First-principles data

Compound	Space group	Case	Functional	Remark	Result	lab value
Ca3Ni2Ga2	Pbcm	-	r2SCAN	-	principal EFG component V_zz at the Ni site -3.47 ×10²¹ V/m²; Ni-site field-gradient asymmetry parameter 0.50; magnitude of C_Q(Ni) 13.6 MHz; highest Ni NQR frequency 7.07 MHz	-
chalcopyrite CdGeAs2	-	-	vdW-DF3-opt1	-	ΔE_f 0.0 eV per atom	formation enthalpy = -64.8 kJ/mol
Pnma GeS(001) deposited on Cm ScAl3N4(010) [wurtzite (11-20)]	-	-	r2SCAN+rVV10	-	work per unit area to separate the interface into two free surfaces 0.762 J m-2; closest atomic contact across the interface 1.93 angstrom; potential step due to the interface dipole 0.815 eV	-
NiRh4Ir2Pt2	C2/m	-	r2SCAN	-	principal EFG component V_zz at the Ni site -0.86 ×10²¹ V/m²; Ni-site field-gradient asymmetry parameter 0.23; magnitude of C_Q(Ni) 3.36 MHz; highest Ni NQR frequency 1.69 MHz	-
MgS0.875Te0.125/In0.25Ga0.75As heterojunction on a (110) GaAs substrate	-	-	HSE06 with spin–orbit coupling	this method failed a lab check: barrier for electrons	conduction band lineup (second layer measured from the first layer) -0.694 eV	-
FeTiSi2	Pbam	-	r2SCAN	-	avg. Bader vol. (Ti) 9.8 Å^3; avg. Bader vol. (Fe) 11.9 Å^3; avg. Bader vol. (Si) 14.8 Å^3	-
Sr3AlSb3	Cmce	interstitial H, in the growth that favours it most	r2SCAN+rVV10 with HSE06 band edges	-	formation energy E_f of the defect with charge +1 for a Fermi level at the top of the valence band 0.82 eV; formation energy E_f of the defect with charge -1 for a Fermi level at the top of the valence band 2.14 eV	-
(010)-oriented perovskite RuCaO3 surface	-	-	r2SCAN	-	surface energy γ 1.4 J m-2	-
VCaSrF6	P-31c	at T = 300 K	r2SCAN+U	-	cutoff frequency for 50% of the phonon heat transport 45 cm-1; cutoff frequency for 90% of the phonon heat transport 134 cm-1	-
PdSe	P4_2/mmc	-	r2SCAN	-	compression modulus 90 GPa	-
NpLi2K2O4	C2/m	-	r2SCAN+U	-	net spin moment 0.3 μB per atom	-
Tc2SrBa3N6	P-3m1	-	r2SCAN	-	magnitude of C_Q(Tc) 70.7 MHz; highest Tc NQR frequency 11.8 MHz; principal EFG component V_zz at the N site 6.57 ×10²¹ V/m²; N-site field-gradient asymmetry parameter 0.31; magnitude of C_Q(N) 3.25 MHz; highest N NQR frequency 2.69 MHz	-
Sn2ScCuSe5	Cmc2_1	-	r2SCAN+rVV10	-	mean atoms-in-molecules (AIM) charge on Cu 0.42 e; mean atoms-in-molecules (AIM) charge on Sc 1.76 e; mean atoms-in-molecules (AIM) charge on Sn 1.01 e; mean atoms-in-molecules (AIM) charge on Se -0.84 e	-
V3CN2	Immm	-	LDA	doubtful: it includes the strain energy of another functional's geometry	ΔE_f -1.1 eV per atom	-
CaAgSi2	Pnma	-	r2SCAN	-	imaginary part of the dielectric constant due to interband transitions at 0.5 eV 19; imaginary part of the dielectric constant due to interband transitions at 0.75 eV 26; imaginary part of the dielectric constant due to interband transitions at 1 eV 15; imaginary part of the dielectric constant due to interband transitions at 1.25 eV 13; imaginary part of the dielectric constant due to interband transitions at 1.5 eV 14; imaginary part of the dielectric constant due to interband transitions at 2 eV 13	-
InCu2Se3	Cc	-	r2SCAN	-	maximum ρλ over the transport axes 34.8 ×10⁻¹⁶ Ω m²	-
ZrSi3C4	R3m	-	GFN1-xTB (tight binding)	doubtful	m_h* (harmonic average over directions) 1.408 m0	-
HgMg4S5	C2/m	-	r2SCAN+rVV10	-	ΔE_f -1.4 eV per atom	-
Cu2RuSc3	Cmmm	-	r2SCAN	-	unscreened Drude plasma energy 4.33 eV; unscreened plasma energy (minimum over polarisation directions) 4.22 eV; lowest plasmon frequency 12.80 eV; solar absorptance α_s (opaque) 41 %; luminous transmittance of a 10 nm thick film 36 %; hyperbolic window width 0.00 eV	-
K2PtCl6-type PbRb2Cl6	-	constrained to the Rb2PoCl6 lattice	HISS	-	theoretical smallest direct gap 2.992 eV	-
MnCo3Ga4	P4/mmm	-	r2SCAN	-	volume per atom 12 Å^3/atom	-
MgCdTe2	R3m	holes	r2SCAN with spin–orbit coupling	-	thermopower at 900 K for a doping level of 1e+18 cm⁻³ 648 uV/K; thermopower at 900 K for a doping level of 1e+19 cm⁻³ 451 uV/K; thermopower at 900 K for a doping level of 1e+20 cm⁻³ 260 uV/K; thermopower at 900 K for a doping level of 1e+21 cm⁻³ 102 uV/K	-
PtS2	R-3m	two-dimensional structure, N = 3 layers	rev-vdW-DF2	doubtful	effective mass of electrons 0.36 m0	-
V2Ni3Pt4	C2/m	-	r2SCAN	-	net spin moment 0.0 μB per atom	-
AlSiTe3	P-31m	at 600 K	r2SCAN+rVV10	-	median mean free path of heat-carrying phonons 26 nm; v_median of heat-carrying phonons 2.1 km/s; median τ_ph (heat carriers) 8.8 ps	-
ScBiSe3	R3m	-	r2SCAN+rVV10	-	vibrational free energy at 50 K 24 meV/atom; vibrational free energy at 100 K 18 meV/atom; vibrational free energy at 200 K -6 meV/atom; vibrational free energy at 298 K -42 meV/atom; vibrational free energy at 600 K -195 meV/atom; vibrational free energy at 1000 K -457 meV/atom	-
Mg2GeSiN4	Pmn2_1	-	r2SCAN	-	ΔE_f -1.0 eV per atom	-
CoAg2Sn4	C2/m	-	r2SCAN+rVV10	-	theoretical band gap 0.0 eV	-
Pb3SnSTeSe2	Pmm2	+2% uniaxial strain parallel to [100]	optB88-vdW	-	volume per atom 32 Å^3/atom	-
4H-SiC	P6_3mc	vacancy on the Si sublattice (V(Si)), on the 2a site, fractional coordinates 0, 0, 0	r2SCAN with HSE06 band edges	-	300 K emission peak width (FWHM) for capture of a CBM electron by the +2 charge state 0.44 eV	-
X1-La2SiO5	-	Al atom occupying a Si lattice site (Al(Si))	r2SCAN with HSE06 band edges	further charges may be stable	300 K emission peak width (FWHM) for capture of a CBM electron by the 0 charge state 0.70 eV	-
MoK2O4	C2/m	-	r2SCAN	-	volume per atom 18 Å^3/atom	volume = 18.21 Å³/atom (diffraction)